monoclinic Ca3Rh4Sn2 (C2/m) by DFT (r2SCAN) -> G 28.3 GPa, Young's modulus (Y) 75.6 GPa, Poisson's ratio ν 0.34, volumetric mass density 6.48 g/cc, inverse volume compressibility 70.9 GPa, universal anisotropy index (5G_V/GR + KV/KR − 6) 0.70
I-42d ZnSnP2(110) on P-4m2 AlInAs2(112) [zincblende (110)], fit 4 by r2SCAN+rVV10 with HSE06 band edges (remark: not checked against measurements) -> band offset VBM(ZnSnP2) − VBM(AlInAs2) -0.17 eV, band offset CBM(ZnSnP2) − CBM(AlInAs2) 0.15 eV
monoclinic Cs3Sr2Te6U (C2/m), at 300 K by r2SCAN+rVV10 -> median mean free path (MFP) of heat-conducting phonons 18 nm, median group velocity of heat-carrying phonons 1.4 km s⁻¹, median phonon scattering time for heat-carrying modes 12 ps
triclinic O4V2Zn (P1) by r2SCAN+U -> hull distance 102 meV per atom, volumetric mass density 5.11 g/cc; vs experimental value: O4V2Zn (spinel, Fd-3m): density 5.17 g/cm³ (X-ray density)
tetragonal Ba2CaWO6(112)/rhombohedral BaTiO3(11-20) stack by r2SCAN+rVV10 -> interfacial work of separation 2.84 J m⁻², shortest film–substrate distance 1.85 Å, potential step due to the interface dipole 0.17 eV
ScInAlGaN4 (Cm) by DFT-PBEsol -> largest normal-mode wavenumber at the simulation cell's Brillouin-zone center 657.3 1/cm
tetragonal AgMoPt2 (P4/mmm) by DFT (r2SCAN) -> G 85.7 GPa, Young's modulus (Y) 226 GPa, Poisson's ratio ν 0.32, volumetric mass density 15.7 g/cc, inverse volume compressibility 205 GPa, universal anisotropy index (5G_V/GR + KV/KR − 6) 0.31
tetragonal boron monophosphide (BP) (P4_2/mnm) by BLYP -> V/N 12.8 Å³/atom; vs experimental value: BP (F-43m): volume 11.68 Å³/atom (diffraction)